Simulation summary

According to r2SCAN+D4, Cd(OH)F·2H2O (Cm) has a volume of 9.3 A^3/atom.
At the HSE06 level, Cs3SbBr6 (R-3c) shows a computed smallest valence-to-conduction band separation at the same k-point of 3.91 eV.
According to PBEsol, β-cristobalite SiO2 (I-42d) (-1% uniaxial strain along [001]) has an a of 5.018 Å, a c of 7.279 Å, a ρ of 2.177 g/cm^3, a mean nearest-neighbour (NN) spacing of 1.620 Å, a distance from oxygen to the closest atom in its first coordination shell of 1.620 Å and a d_max from O to its first coordination shell of 1.620 Å. When unstrained SiO2 (amorphous, fused quartz) is measured, the density is 2200 kg/m³ (298 K). When unstrained SiO2 (β-cristobalite, I-42d) is measured, a = 5.07, c = 7.17 Å.
At the revTPSS level, BiSr2 (I4/mmm) shows a volume of 39.3 A^3/atom. In experiments on BiSr2 (I4/mmm), the volume is 36.98 Å³/atom (diffraction).
At the HSE06 level, LiNaSiO3 (Cc) shows a computed smallest valence-to-conduction band separation at the same k-point of 6.53 eV, a ρ of 2.61 g/cm^3 and an energy relative to competing phases of 5 meV/atom.
At the r2SCAN+U+rVV10 level, CrOF2 (Cc) shows a volume of 10.6 A^3/atom.
At the PBEsol+D3(BJ) level, a two-dimensional crystal of CdCl2 (P-4m2) (1 layer) shows an energy of cleavage of 0.36 J m⁻².
According to r²SCAN, Li3PS4 (Pmn21) has an ε_elec from r2SCAN of 3.87.
According to r²SCAN, BaHo2O4 (Pnma) has a volume of 15.3 A^3/atom.
At the PBEsol level, AlH3 (R-3c) (at 3 GPa) shows a Hill shear modulus of 54.14 GPa, a VRH-averaged elastic modulus E of 120.9 GPa, an elastic stiffness constant C11 of 111.6 GPa, an elastic stiffness constant C12 of 2.15 GPa and an elastic stiffness constant C13 of 28.58 GPa.
According to r2SCAN linear response, mean field, ZnVBrCl3 (Pmc21) has a Néel temperature in the mean-field approximation (linear response) of 559 K.
At the rev-vdW-DF2 level, a neutral aluminum-on-boron antisite defect (AlB) in AlB2N3 (Cm) (36-atom cell) shows a mean radial displacement of the defect's first coordination shell (positive outward) of 0.196 Å and a maximum host-atom displacement of 0.343 Å.
According to r2SCAN+U, V2Sr7O11 (I4/mmm) has a ρ of 5.10 g/cm^3, an energy relative to competing phases of 29 meV/atom and a DOS(E_F) of 0.11 per eV per atom.
According to r²SCAN, ZrTi2BeN (Cmcm) has a ρ of 5.10 g/cm^3, an energy relative to competing phases of 35 meV/atom, an energy of cohesion of 5.63 eV/atom and a DOS(E_F) of 0.65 per eV per atom.
According to r2SCAN+rVV10, MoBeZn2N4 (Pna21) has a formation energy of -0.56 eV/atom.
At the HSE06 level, MgGeAs2 (I-42d) shows a computed smallest valence-to-conduction band separation at the same k-point of 1.57 eV.